- MgBeSi2As4 [I-4, #82]: r2SCAN (remark: signs depend on the cell's orientation) clamped-ion electro-optic coefficient r63 2.24 pm/V, clamped-ion electro-optic coefficient r41 2.14 pm/V, clamped-ion electro-optic coefficient r13 -0.46 pm/V, clamped-ion electro-optic coefficient r51 -0.44 pm/V
- RbLiRuO4 [P63, #173]: r²SCAN shifted to the HSE06 gap n_∞ 1.86, high-frequency dielectric constant 3.46, n at 589 nm 1.95, long-wavelength refractive-index anisotropy 0.007, birefringence (λ = 589 nm) 0.043, direct absorption edge (α = 1 μm⁻¹) 2.69 eV
- Ho2TeS2 [P-3m1, #164]: r2SCAN density 6.64 g cm⁻³, energy relative to competing phases 29 meV atom⁻¹
- 2H-WS2, W-site Cr, in the growth that favours it most: r²SCAN+rVV10 with HSE06 band edges formation energy with the Fermi level at midgap 0.73 eV
- Si [C2/m]: r2SCAN Pugh ratio (K/G) 1.49, longitudinal sound velocity v_L 8.67 km/s, shear sound velocity 5.16 km/s, Debye sound velocity v_D 5.71 km/s, θ_D 616 K, minimum lattice thermal conductivity κ_min 1.4 W/(m K) [expt.: Si (Fd-3m): transverse speed of sound = 5.34 km/s; Si (cubic, Fd-3m): longitudinal speed of sound = 8.98 km/s (0 K), Debye temperature = 645 K (single crystal)]
- PbP2O6F2 [P-3, #147]: SevenNet-0+D3(BJ) (machine-learned potential) (remark: doubtful: it relaxed to a cell whose proportions differ from the given one's by over 8%) c44 6.40 GPa, Poisson's ratio (Hill) 0.165
- Sc3ZrGa12 [P4/mmm, #123]: r2SCAN real part of the dielectric function at 633 nm -4.9, imaginary part of the dielectric function at 633 nm 33
- YScRh2Te2 [Pmn21]: HSE06 calculated E_g 0.00 eV
- Sr2Au3 [R-3m, #166]: r2SCAN ε″ (interband, 0.5 eV) 40, ε″ (interband, 0.75 eV) 31, ε″ (interband, 1 eV) 28, ε″ (interband, 1.25 eV) 18, ε″ (interband, 1.5 eV) 17, ε″ (interband, 2 eV) 6.1
- Ca4GeN4 [P21/c], interstitial C: r²SCAN, against HSE06's band edges donor level below the CBM 0.74 eV, acceptor transition level relative to the valence band maximum 2.06 eV, min(E_T − E_V, E_C − E_T) for the deepest defect level 1.15 eV
- Y3Mg3RhCuGa [P-6, #174]: r2SCAN ε″ (interband, 0.5 eV) 87, ε″ (interband, 0.75 eV) 58, ε″ (interband, 1 eV) 29, ε″ (interband, 1.25 eV) 26, ε″ (interband, 1.5 eV) 25, ε″ (interband, 2 eV) 22
- TiSb2 [I4/mcm]: r2SCAN density 7.42 g cm⁻³, energy relative to competing phases -38 meV atom⁻¹, cohesive energy 3.66 eV atom⁻¹, electronic DOS g(E_F) 0.18 per eV per atom
- ZnWO4 [C2/c]: r²SCAN+rVV10 m_dh* 2.7 m0, valence-band effective DOS at 300 K 1.1e+20 cm^-3, energy separation between the two highest valence bands 0.29 eV
- CdIn2Se4 [P-42m, #111]: HSE06 calculated E_g 1.82 eV [expt.: band gap = 1.55 eV (photocurrent spectral response in a photoelectrochemical cell)]
- ZrW3Si2 [Fmm2]: r2SCAN average volume per atom 15.5 Å³/atom
- HfPd2Ag [I4/mmm, #139]: r2SCAN density 12.61 g cm⁻³, nearest-neighbor distance averaged over all atoms 2.838 Å, lattice parameter along the a axis 4.081 Å, lattice constant c 7.892 Å, average Ag-site bond length (12 nearest neighbors) 2.854 Å
- MgBeSe2 [Cm, #8]: HSE06 calculated E_g 3.71 eV
- InGa3BAs5 [R3m, #160]: HSE03 calculated E_g 0.00 eV
- Sn2AuI7 [P-1]: LDA (remark: doubtful) effective mass of electrons 0.57 m0
- Ce3CdAlS7 [P63, #173], at 300 K: r2SCAN median free path of the heat carriers 36 nm, median phonon group velocity (heat-carrying modes) 2.3 km/s, median lifetime of heat-carrying phonons 13 ps
- 10H-ZnS, -2.4% biaxial strain in the (0001) plane, other dimensions held: HSEsol calculated E_g 3.41 eV [expt.: unstrained ZnS (phase not stated): band gap = 3.8 eV (direct)]
- RbAuS [P-6m2], on the lattice of RbAgS: r2SCAN nearest-neighbor distance averaged over all atoms 2.857 Å, average Au-site bond length (3 nearest neighbors) 2.525 Å
- Hf4CO [I41md, #109]: r2SCAN density of electronic states g(E) within roughly 0.4 eV on either side of the Fermi level 0.377 states/eV per atom
- La2GeRuO8 [C2, #5]: r2SCAN mean combined spin moment of each Ru atom and the polarization it induces 2 μB